r2SCAN predicts that rock-salt GeSe has an incompressibility of 61 GPa. In the lab, GeSe (Pnma) shows a bulk modulus of 37.9 GPa.